DFT results

formula & space group & system & experiment & method & remark & result \\
\hline
Cs3BiSe4 & R3c & temperature: 300 & - & Boltzmann equation in PET-MAD, on a structure that the potential relaxed and DFT didn't & - & proportion of lattice thermal conductivity due to interband phonon tunnelling at room temperature (Boltzmann transport, machine-learned interatomic potential) 42 %; proportion of heat-carrying phonon scattering due to 4-phonon interactions at room temperature (Peierls-Boltzmann equation, machine-learning force field) 13 %; cutoff MFP giving half of the total lattice thermal conductivity at room temperature by the BTE with a machine-learned force field 2.8 nm \\
AgZnVO4 & I-4 & - & - & r2SCAN, static, by perturbation theory & - & static Kurtz–Perry effective NLO coefficient dKP 7.16 pm/V; max. static d_eff (all polarizations parallel) 9.78 pm/V \\
cubic barium fluoride & - & at 2.5 gigapascals & - & GGA-PBEsol & doubtful & directionally averaged hole effective mass (harmonic mean) 3.393 m_0 \\
PbBiAs & P3m1 & - & - & r2SCAN+rVV10 & - & decomposition energy (negative if stable) 18 meV per atom; atomisation energy per atom 2.95 eV/atom; Fermi-level density of states 0.099 per eV per atom \\
TiTc2O6 & C2/m & - & - & r²SCAN & - & density ρ 6.04 g/cm³; decomposition energy (negative if stable) 37 meV per atom \\
CrPSe3 & C2/m & - & - & r2SCAN+rVV10 & - & maximum atomic magnetic moment μ_max 3.10 μ_B; magnetization 0.34 T; abs((N_↑ − N_↓)/(N_↑ + N_↓)) at EF 40 %; FM stabilisation energy against the most favourable competing order 6 meV per magnetic atom \\
Mn4Ni3Cu3Be2 & P-6m2 & - & - & r²SCAN & - & total magnetic moment per atom 0.00 μ_B/atom \\
Ca5P3H & P6_3/mcm & - & - & DD-r2SCANH & - & Eg^dir − Eg (DD-r2SCANH) 0.12 eV \\
Na2YS2F & Cmmm & at the lattice parameters of Na2YSe2F & - & HSE06@PBE & - & calculated electronic band gap 2.66 eV \\
FeGaIrO6 & Cmmm & - & - & r2SCAN+U & - & volume per atom 10.4 A^3/atom \\
NiRhAl2 & P4/mmm & - & - & r²SCAN & - & lowest q = 0 optical phonon frequency ν_opt (minus sign if imaginary) 157.4 cm⁻¹; e-ph resistivity at room temperature (I ∥ ab) 8.645 uOhm cm; phonon resistivity ρph parallel to c at room temperature 11.55 uOhm cm; EPC constant λ 0.273; mean free path of electrons at room temperature 19.31 nm \\
Cs3Pt2AuGe2 & Cmcm & - & - & r2SCAN+rVV10 & - & density ρ 6.62 g/cm³; atomisation energy per atom 3.67 eV/atom; Fermi-level density of states 0.20 per eV per atom \\
hexagonal diamond silicon & P6_3/mmc & biaxial ε∥ = +1%, (0001) plane & unstrained Si (4-layer polytype, P63/mmc): band gap 1.2 eV (optical transmission) & HSE06@PBE & - & calculated electronic band gap 0.96 eV \\
RbNaO & P4/nmm & temperature: 300 & - & Boltzmann equation in PET-MAD (on a structure that the potential relaxed and DFT didn't) & - & cutoff MFP giving half of the total lattice thermal conductivity at room temperature by the BTE with a machine-learned force field 2.0 nm \\
Li2EuGeS4 & I-42m & - & density 3.694 g/cm³ (tetragonal, 173 K, calculated from X-ray cell) & r2SCAN+rVV10 & - & density ρ 3.77 g/cm³; decomposition energy (negative if stable) -27 meV per atom; atomisation energy per atom 4.18 eV/atom \\
LuCo5P3 & Pnma & - & - & r²SCAN & - & density ρ 8.81 g/cm³; decomposition energy (negative if stable) -8 meV per atom; atomisation energy per atom 5.01 eV/atom; Fermi-level density of states 0.30 per eV per atom \\
Cs2Se3 & Cmc2_1 & - & - & r²SCAN & - & density ρ 4.27 g/cm³; decomposition energy (negative if stable) -40 meV per atom; atomisation energy per atom 2.79 eV/atom \\
AuCu I & - & at 9 gigapascals & - & GGA-PBEsol & without LO-TO splitting & ω_max(Γ) 229 cm⁻¹ \\
ZrSiTe & P4/nmm & - & density 6.309 g/cm³ (tetragonal, X-ray density from lattice parameters) & GGA-PBE & - & density ρ 5.86 g/cm³; decomposition energy (negative if stable) -37 meV per atom; atomisation energy per atom 5.21 eV/atom; Fermi-level density of states 0.25 per eV per atom \\
Ti2HfC3 & I4/mmm & - & - & PET-OMAD-S (machine-learned potential) & - & volume per atom 10.8 A^3/atom \\
In3Pb4 & R-3m & - & - & PBEsol with the coupling to phonons & - & electronic specific heat coefficient γ 14.75 mJ/(mol K²) \\
KFe3O5 & R32 & - & - & PBE+U & - & density ρ 4.37 g/cm³ \\
lithium arsenide & P6_3/mmc & - & - & PBEsol+D3 & - & calculated electronic band gap 0.49 eV \\
Sr4V3TcO12 & Im-3m & - & - & r2SCAN+U & - & maximum atomic magnetic moment μ_max 1.43 μ_B; magnetization 0.00 T; FM stabilisation energy against the most favourable competing order -98 meV per magnetic atom \\
Li2BaSrI6 & Amm2 & - & - & HSE & - & calculated minimum direct band gap 4.39 eV \\
CsCuO2 & Cmcm & no spin & - & r²SCAN & - & density ρ 4.33 g/cm³; atomisation energy per atom 3.71 eV/atom \\
CsCl-type rhodium aluminide & - & - & - & revPBE & - & volume per atom 13.7 A^3/atom \\
Tl4InBr5 & R-3m & - & - & r2SCAN+rVV10 & - & density ρ 7.22 g/cm³; decomposition energy (negative if stable) 10 meV per atom; atomisation energy per atom 2.85 eV/atom \\
lithium ytterbium oxide & I4_1/amd & - & ordered moment 1.26 μB (for Yb, at 0.27 K, by neutron diffraction, on a polycrystal) & r²SCAN & the magnetic order is undecided & maximum atomic magnetic moment μ_max 0.94 μ_B; magnetization 0.24 T; FM stabilisation energy against the most favourable competing order 1 meV per magnetic atom \\
AlBN2 & Pmc2_1 & - & - & GGA-PBEsol & - & density ρ 3.393 g/cm³; average nearest-neighbor distance 1.657 angstrom; average distance from Al to its 4 nearest neighbors 1.867 angstrom; average distance from B to its 4 nearest neighbors 1.620 angstrom \\
tungsten(VI) oxide & P2_1/c & - & WO3 (triclinic, P-1): density 7.16 g/cm³, cohesive energy 6.3084 eV per atom (0 K) & r2SCAN+rVV10 & - & density ρ 7.56 g/cm³; decomposition energy (negative if stable) -69 meV per atom; atomisation energy per atom 6.57 eV/atom \\
Sc4Ru7Ge6 & Im-3m & - & - & PBEsol, Reuss's bound at 300 K & - & bulk modulus in the Reuss approximation at room temperature calculated with the PBEsol functional 172.4 GPa \\